* α-zirconium: r²SCAN zero-point lattice expansion ΔV/V 0.20 % of volume, mean atomic volume Vat (T = 300 K) 23.64 Å³ per atom, mass density at 300 K 6.41 g/cm3, static-lattice bulk modulus 95 GPa, bulk modulus K at T = 0 K 94 GPa, bulk modulus K at T = 300 K 93 GPa [experimental value: volume = 23.28 Å³/atom (diffraction), density = 6.5 g/cm³ (α, hcp, 298 K), bulk modulus = 89.24 GPa (298 K)]